Simulation summary

r2SCAN run on TbAl3 [R-3m] finished: density of states at the Fermi level = 0.31 per eV per atom
r2SCAN run on Ti0.625Zr0.375O2 [Pbca], random alloy finished: cell volume per atom = 11.7 A^3/atom
r2SCAN run on orthorhombic MoCrNiRh [Pmmm, No. 47] finished: mean imaginary part of the interband dielectric function from 800 to 2500 nm = 48
HSE06 run on Na3Tl3CoF8 [R-3m] finished: computed minimum direct band gap = 2.52 eV, computed electronic band gap Eg with SOC included = 2.33 eV
HSE06 run on triclinic Ba2Ag4Sn2SeS5Te2 [P1, No. 1] finished: computed direct band gap = 1.294 eV
r2SCAN run on orthorhombic Hf6Fe5Zn [Immm, No. 71] finished: nearest-neighbour Hf–Fe distance = 2.71 angstrom, nearest-neighbour Hf–Zn distance = 2.78 angstrom
r2SCAN run on Y8C3OS3 [R-3m] finished: Vzz at the S nucleus = -1.74 ×10²¹ V/m², electric field gradient asymmetry η at the sulfur nucleus = 0.55, absolute value of eQV_zz/h at the sulfur nucleus = 2.91 MHz, highest NQR transition frequency for S = 1.53 MHz
HSE06 run on tetragonal CsAgO [I4/mmm, No. 139] finished: computed band-gap energy = 2.74 eV
r2SCAN+rVV10 run on CdInIBr4 [C2/m] finished: Vzz at the Cd nucleus = -2.80 ×10²¹ V/m², electric field gradient asymmetry η at the cadmium nucleus = 0.64, Vzz at the In nucleus = 12.4 ×10²¹ V/m², electric field gradient asymmetry η at the indium nucleus = 0.89, absolute value of eQV_zz/h at the indium nucleus = 231 MHz, highest NQR transition frequency for In = 35.9 MHz
r2SCAN+rVV10 run on monoclinic Hf2VTe6 [C2/m, No. 12] finished: net magnetic moment of the monolayer = 1.74 μB per formula unit, single-layer thickness (outermost atoms, center to center) = 3.57 angstrom, interlayer spacing in the crystal = 6.94 angstrom, minimum interatomic separation between neighbouring layers = 4.05 angstrom
r2SCAN run on rhombohedral yttrium hydride oxide (YHO) [R-3m, No. 166] finished: electron effective mass mn* (density of states) = 2.7 m0, NC (300 K) = 1.1e+20 cm^-3, energy of the next conduction band above the lowest one = 0.51 eV, effective mass of holes = 1.3 m0, hole density-of-states effective mass = 4.5 m0, hole effective density of states (Nv) at 300 K = 2.4e+20 cm^-3
r2SCAN+U run on Ba2CoNbO6 [I4/mmm] finished: formation enthalpy = -2.76 eV per atom
r2SCAN+U run on tetragonal Sr2CuRuO6 [I4/m, No. 87] finished: computed VBM-to-CBM gap of the insulating spin channel = 1.11 eV
r2SCAN+rVV10 shifted to the HSE06 gap run on Hg2SnSe4 [I-42m] finished: computed onset–gap separation (E_onset − E_gap) = 0.03 eV, optical absorption edge at 10 μm⁻¹ (direct transitions only) = 2.32 eV, linear absorption coefficient (direct transitions, 589 nm) = 8.0 per μm, ideal solar cell efficiency η (thickness L = 0.5 μm, direct absorption) = 31.0 %
r2SCAN run on wurtzite mercury(II) selenide [P63mc, No. 186] finished: cell volume per atom = 29.6 A^3/atom [lab value: HgSe (F-43m): volume 28.07 Å³/atom (diffraction)]
r2SCAN run on orthorhombic YRuAl [Pbcm, No. 57] finished: Drude plasma energy ħΩ_p = 2.72 eV, root-mean-square Fermi velocity = 2.93 ×10⁵ m/s, electrical resistivity times electron MFP = 20.8 ×10⁻¹⁶ Ω m², smallest principal plasma frequency = 2.24 eV, maximum plasma frequency = 3.16 eV, ρ0λ along the best axis = 16.6 ×10⁻¹⁶ Ω m²
r2SCAN+U run on Cs4KLiFe2F12 [R-3m] finished: maximum spin moment within an atomic sphere = 4.06 μ_B
r2SCAN run on monoclinic NiCu2 [C2/m, No. 12] finished: modulus of elasticity in shear = 65.5 GPa, elastic modulus (E) = 175 GPa, negative ratio of transverse to axial strain = 0.34, crystal density = 9.29 g/cm³, bulk modulus B = 181 GPa, universal anisotropy index A^U = 0.38
PET-OMat-S+D3(BJ) (machine-learned potential) run on rhombohedral Cs4BeSb2 [R-3m, No. 166] finished: bulk modulus = 11 GPa
r2SCAN with hybrid band edges run on 4H-SiC covered by a-Zr0.6Hf0.4O1.22N0.52 (remark: a learned potential made the glass) finished: valence band offset (VBO, barrier for holes from 4H-SiC into Zr0.6Hf0.4O1.22N0.52) = 0.978 eV
LAK run on RuO2 [P42/mnm] finished: computed band-gap energy = 0.00 eV [lab value: band gap 0 eV (a metal, no gap)]
r2SCAN run on SrCaCr2O8 [I-4m2] finished: cell volume per atom = 14.6 A^3/atom
HSE06 run on half-Heusler NbCoGe finished: computed minimum direct band gap = 2.00 eV, computed electronic band gap Eg with SOC included = 1.61 eV
r2SCAN+rVV10 run on triclinic C13H15ClN2O4 [P-1, No. 2] finished: Vzz at the Cl nucleus = 35.3 ×10²¹ V/m², electric field gradient asymmetry η at the chlorine nucleus = 0.01, absolute value of eQV_zz/h at the chlorine nucleus = 69.7 MHz, highest NQR transition frequency for Cl = 34.8 MHz
r2SCAN run on orthorhombic Ca6Cu2Sn [Immm, No. 71] finished: 3d-projected electron count per Cu site in the occupied bands = 9.9, EF-referenced center of mass of the occupied Cu 3d partial DOS = -2.99 eV, 5s-projected electron count per Sn site in the occupied bands = 1.8, EF-referenced center of mass of the occupied Sn 5s partial DOS = -7.02 eV, 5p-projected electron count per Sn site in the occupied bands = 4.4, EF-referenced center of mass of the occupied Sn 5p partial DOS = -1.58 eV
r2SCAN run on monoclinic Hg2SiF8 [C2/m, No. 12] finished: cell volume per atom = 13.4 A^3/atom
HSE06 run on monoclinic TlMnTc2O8 [C2/m, No. 12] finished: computed bandgap Eg for a single spin orientation = 2.26 eV
r2SCAN+U+rVV10 shifted to the HSE06 gap run on triclinic Tl2InVCl6 [P-1, No. 2] finished: n(589 nm) at 46° from c = 2.19, refractive index n at 11° from [100] (λ = 589 nm) = 2.40, index of refraction at 50° to the b-axis for a wavelength of 589 nm = 2.70
HSE06 with spin–orbit coupling run on orthorhombic Bi2Se2S [Immm, No. 71], holes finished: (PF/τ)_max (300 K) = 22 ×10¹⁰ W/(m K² s), (PF/τ)_max (600 K) = 54 ×10¹⁰ W/(m K² s), (PF/τ)_max (900 K) = 77 ×10¹⁰ W/(m K² s)
r2SCAN+rVV10 run on triclinic CsPuGeS4 [P-1, No. 2] finished: net magnetization = 0.71 μ_B/atom
r2SCAN+rVV10 run on orthorhombic BaCuBi2 [Cmcm, No. 63] finished: 5p-projected electron count per Ba site in the occupied bands = 6.0, EF-referenced center of mass of the occupied Ba 5p partial DOS = -14.03 eV, 3d-projected electron count per Cu site in the occupied bands = 9.8, EF-referenced center of mass of the occupied Cu 3d partial DOS = -3.00 eV, 6s-projected electron count per Bi site in the occupied bands = 1.8, EF-referenced center of mass of the occupied Bi 6s partial DOS = -10.98 eV
r2SCAN+rVV10 run on monoclinic C14H16O8S [P21, No. 4] finished: 3p-projected electron count per S site in the occupied bands = 1.4, centroid of the occupied S 3p PDOS (E_VBM = 0) = -6.79 eV